crystal & space group & system & measured & functional & remark & result \\
\hline
cubic LaTe(100) on a cubic HfRu(110) substrate, fit 3 & - & - & - & r2SCAN+rVV10 & - & work of separation per unit area 2.22 J m-2; minimum interfacial distance 2.72 Å; V$_{CPD}$ -1.61 eV \\
In4Ga2Sb5P & C2 & - & - & HSE06 hybrid DFT & - & formation energy per atom 0.03 eV/atom \\
BaCaO₂ & Pnma & Li_Ca center, in the growth that favours it most & - & r2SCAN with HSE06 band edges & further charges may be stable & ΔH$_f$ (E$_F$ = E$_{VBM}$ + E$_g$/2) -0.28 eV \\
RuMo & Pmma & - & - & PET-OMAD-S (machine-learned potential) & - & atomic volume 14.3 A^3/atom \\
Ag$_2$Mg$_3$Y$_2$ & C2/m & - & - & r2SCAN meta-GGA & - & number of interstitial electrons per formula unit 0.14 \\
Al$_4$Ga$_3$ZnY$_2$ & P$\bar{4}$m2 & - & - & HISS & - & calculated E$_{gap}$ 0.00 eV \\
LuRbS$_2$ & R$\bar{3}$m & - & LuRbS2 (R-3m): band gap = 4.0 eV (doped, band edge in photoluminescence excitation) & HSE06 hybrid DFT & - & calculated E$_{gap}$ 3.22 eV \\
orthorhombic ordered Rb₀.₈K₀.₂H & Immm & - & - & r2SCAN+rVV10 & - & electron effective mass along a 0.46 m_0; m$_e$* along b 0.51 m_0; c-axis electron effective mass 0.65 m_0 \\
CrMoY$_2$Si$_2$C & Cm & (100) surface plane, top layer Si, then Cr and, on the other side, top layer Y, then C & - & r2SCAN meta-GGA & - & surface energy averaged over both terminations 1.98 J m-2; mean direction-averaged surface stress (tensile positive) 0.5 N/m \\
bulk Janus 2H-MoSeS & - & $\mathrm{N_{S}}$ defect, in the growth that favours it most & - & r2SCAN+rVV10 with HSE06 band edges & - & ΔE$_f$(q = 0) with the Fermi energy at the VBM 1.65 eV; ΔE$_f$(q = -1) with the Fermi energy at the VBM 1.97 eV \\
CaAl2Te4 & Cccm & - & - & r2SCAN+rVV10 & - & bulk modulus K 31 GPa \\
amorphous La57Ti43 oxide & - & - & - & r2SCAN+rVV10 & a learned potential made the glass; this method failed its lab check; its conductivities tend to be low & k$_{AF}$ (T = 300 K) 0.763 W/(m·K); thermal diffusivity (300 K) 0.334 mm²/s \\
Ra$_3$SiO$_5$ & I4/mcm & - & - & r2SCAN meta-GGA & - & ΔE(VB1–VB2) 0.00 eV \\
wurtzite MgSe & - & $\mathrm{Co_{Mg}}$ defect, 1 in 24 & - & r2SCAN meta-GGA & - & total magnetization of the cell 3 Bohr magnetons; maximum site-projected spin moment 2.495 Bohr magnetons \\
CaNiRuO6 & C2 & at 600 K & - & r2SCAN+U & - & cubic anharmonic force as a percentage of the harmonic force at classical thermal displacements 23; percent of heat-carrying phonon scattering due to four-phonon processes 12; coherences' conductivity κ$_C$ as a percentage of total lattice thermal conductivity 18 \\
RhNiY$_2$ & P2$_1$/m & - & - & r2SCAN meta-GGA & - & elastic constant C$_{44}$ 38.7 GPa; elastic constant C$_{55}$ 32.1 GPa; elastic constant C$_{66}$ 42.5 GPa; elastic constant C$_{15}$ -3.4 GPa; elastic constant C$_{25}$ 1.2 GPa; elastic constant C$_{35}$ 6.2 GPa \\